First-principles data

At the r2SCAN meta-GGA level, InSb (space group Immm) shows an average volume per atom of 27.5 Å³/atom. Experiment gives InSb (F-43m) a volume of 33.85 Å³/atom (diffraction).